At the DFT (PBEsol) level, rocksalt InN shows a density of electronic states g(E) within roughly 0.4 eV on either side of the Fermi level of 0.144 states/eV per atom and a frequency of the highest optical mode at Γ in the computed cell of 476.4 1/cm.

At the HSE03 level, W2AuPd3 (Pmm2) shows a mean atomic volume of 15 Å³/atom.

According to a learned potential, on a structure that the potential relaxed and DFT didn't, Mg12Be2S13 (R-3) has a V_MLIP (MLIP-relaxed geometry, not DFT-relaxed) of 16.79 Å³/atom, an energy of formation ΔE_f from a machine-learned interatomic potential at the geometry optimized with that potential rather than DFT of -1.532 eV atom⁻¹ and a machine-learned force field energy above the hull of competing phases (MLFF-optimised geometry, not optimised by DFT) of 112 meV/atom.

At the r2SCAN meta-GGA level, Ti2Te (Cmcm) shows a product of resistivity and electron mean free path along the least favourable axis of 19.1 ×10⁻¹⁶ Ω m².

As measured, ThC2 (C2/c) has a volume of 14.69 Å³/atom (diffraction). At the B3LYP level, α-ThC2 shows a mean atomic volume of 16 Å³/atom.

According to r2SCAN meta-GGA, Ca2AlRuO6 (C2/m) has a formation enthalpy of -2.6 eV atom⁻¹.

According to HSE06 hybrid DFT, La3InO6 (R3) has a theoretical bandgap of 5.0 eV.

According to r2SCAN meta-GGA, Zn5CdS2Se4 (P1) has a formation enthalpy of -0.9 eV atom⁻¹.

At the r2SCAN meta-GGA level, wurtzite-stannite Ag2ZnGeS4 (evaluated at temperature T = 300 K) shows a κ_lat (a axis) of 1.7 W/(m K), a κ_ph ∥ b of 0.90 W/(m K) and a lattice part of the thermal conductivity along c of 1.1 W/(m K).

According to HSE06 hybrid DFT, SrRhO3 (Cmcm) has a theoretical bandgap of 0.0 eV.

According to r2SCAN + SOC, Cs3Ca2H7 (I4/mmm) has a spin-orbit-induced spin splitting in the valence band of 0.00 meV, a linear spin-splitting coefficient for holes of 0.00 eV Å, a SOC-induced conduction-band spin splitting of 0.00 meV and a spin-splitting parameter α of the conduction band of 0.00 eV Å.

According to r2SCAN meta-GGA, Ni (Fm-3m) (no spin) has a formation enthalpy of 0.1 eV atom⁻¹.

At the HSE06+D3(BJ) level, CoAsO4 (C2/m) (-2.4% biaxial strain in the (100) plane) shows a mean atomic volume of 10 Å³/atom.

At the r2SCAN+rVV10 level, AgBi3Te5 (C2/m) shows a formation enthalpy of -0.2 eV atom⁻¹.

According to r2SCAN + SOC, RuMo2Se4 (P-1) has a spin-orbit-induced spin splitting in the valence band of 0.00 meV, a linear spin-splitting coefficient for holes of 0.00 eV Å, a SOC-induced conduction-band spin splitting of 0.00 meV and a spin-splitting parameter α of the conduction band of 0.00 eV Å.

At the r2SCAN+U level, Ca3NpO6 (R-3) shows a distance to the convex hull of 0.0 meV/atom and a ρ of 4.99 g cm⁻³.

At the PET-OMat-S (machine-learned potential) level, SrPtAl2 (R3m) shows a softest optical mode frequency at q = 0 (negative if unstable) of 72.69 1/cm.

At the HSE06 hybrid DFT level, Zr2BiSb3 (Fmm2) (remark: doubtful: it includes the strain energy of another functional's geometry) shows a formation enthalpy of -0.6 eV atom⁻¹.

According to r2SCAN+rVV10, amorphous Si0.6Sr0.26Al0.14O0.652N0.679 (remark: a learned potential made the glass) has a mass density of 3.382 g cm⁻³, an E of 115.728 GPa, a cation coordination number (mean) of 4.762, an average bond distance of 2.094 angstrom and a formation energy per atom (E_form) of -2.126 eV atom⁻¹.

At the r2SCAN meta-GGA level, Yb5O4(SeO3)2Cl3 (C2/m) shows an absolute value of the spin moment μ_S at the Yb site (SOC included) of 0.84 Bohr magnetons.

According to revPBE+D3, Cs2Hg3I8 (Cm) (remark: it relaxed far from the starting structure) has a theoretical bandgap of 1.7 eV.

At the r2SCAN+U level, LiCu2UCl8 (P-1) shows a μ_Cu of -0.37 Bohr magnetons and a μ_U of 1.86 Bohr magnetons.

At the r2SCAN+U level, Cr2SnTeO8 (Cmmm) (evaluated at temperature T = 300 K) shows a frequency ω at which the normalized cumulative κ_L of 100 nm grains reaches 50% of 141 1/cm and a frequency ω at which the normalized cumulative κ_L of 100 nm grains reaches 90% of 302 1/cm.

At the r2SCAN+rVV10 level, Cu3ZnPo4 (I-42m) shows a minimum principal-axis plasma energy ħω_p,min of 3.96 eV, a ratio of the second-largest to the largest principal plasma energy of 0.91, a solar absorption efficiency of a flat surface of 44 %, a daylight transmittance at a film thickness of 10 nm of 83 %, a plasmonic figure of merit −ε′/ε″ at 633 nm of 1.46 and a power reflection coefficient at 633 nm of 60 %.

According to r2SCAN meta-GGA, ordered CdSn0.5Si0.5P2 (I-4) has a G-modulus of 36.0 GPa, an E of 92.8 GPa, a Poisson ratio of 0.29, a ρ of 4.41 g cm⁻³, a bulk modulus −V(∂P/∂V) of 72.9 GPa and a universal anisotropy index A^U of 0.69.

According to optB86b-vdW, CsMgAs (P4/nmm) has a formation enthalpy of -0.8 eV atom⁻¹.

According to r2SCAN+U+rVV10, CrRhBr6 (C2) (at 300 K) has a frequency at 50% cumulative lattice thermal conductivity of 40 1/cm and a frequency at 90% cumulative lattice thermal conductivity of 104 1/cm.

According to r2SCAN meta-GGA, Ag6Zn5Ga (Cmmm) has a real permittivity ε′ at 633 nm of -12 and an imaginary part of the dielectric function at 633 nm of 14.

According to PET-MAD-S 1.6 (machine-learned potential), ordered Mg0.4Hg0.2Zn0.4Se (I-4m2) has a formation enthalpy of -1.0 eV atom⁻¹.

At the r2SCAN meta-GGA level, YCuIn(10-10) surface (P-62m) (outermost layer In, subsurface Cu and, on the other side, outermost layer YCuIn, subsurface In) shows a surface energy averaged over both terminations of 1.40 J/m² and a half the trace of the mean surface stress tensor (tensile positive) of 0.9 N/m.

According to r2SCAN with HSE06 band edges, Al_Si in ordered BeGe0.5Si0.5P2 (I-4) (defect formation energy minimized over growth conditions) has a formation energy ΔE_f with the Fermi level at the center of the bandgap of 0.40 eV.

At the r2SCAN meta-GGA level, Hf3MnAl3Si2 (P-62m) shows an EFG V_zz (Si) of -1.59 ×10²¹ V/m² and a Si-site field-gradient asymmetry parameter of 0.02.